Rh in Fm-3m | DFT (PBE) | atomic volume 14 Å³/atom [expt.: volume 13.75 Å³/atom (diffraction)]
KHfSeS in P21/m | r²SCAN+rVV10 | atomic volume 23 Å³/atom
rock salt EuS in Fm-3m | HSE06+D3 | atomic volume 25 Å³/atom [expt.: volume 26.58 Å³/atom (diffraction)]
GaAl2P2Sb in I-4m2, with the lattice vectors of GaAl2P2As | PBEsol+D3(BJ) | effective mass of electrons 0.30 mₑ
Sr2Mn3Ge5 in Ibam | DFT (PBE) | atomic volume 20 Å³/atom
pyrite-type PtSb2 in Pa-3 | PET-OMAD-S (machine-learned potential) | K0 107 GPa
PON in Pnma | HSE06 hybrid DFT (remark: without LO-TO splitting) | ω_max(Γ) 1584 cm-1
SrAg5 in P6/mmm | DFT (PBEsol) | ab-plane electron-phonon resistivity at 300 K 9.668 micro-ohm cm | c-axis electron-phonon resistivity at 300 K 4.746 micro-ohm cm | electron-phonon coupling strength λ 0.241 | electron MFP at 300 K 16.56 nm
PNH3Br3 in Cm | r²SCAN+D3 | computed minimum vertical gap between the valence and conduction bands 2.89 eV
CuInGeSe4 in I-4 | r2SCAN meta-GGA | E_f -0.5 eV atom⁻¹
ScPtZnGa in F-43m | r2SCAN meta-GGA | atomic volume 16 Å³/atom
Mg3Zn3S5Se in P3m1, neutral Zn vacancy (site 2 of 3), 48-atom cell | r²SCAN+rVV10 (remark: doubtful: the moment doesn't fit the electron count, so bands are partly filled on this k-mesh) | total magnetic moment per cell 1.745 μ_B | largest on-site spin moment 0.298 μ_B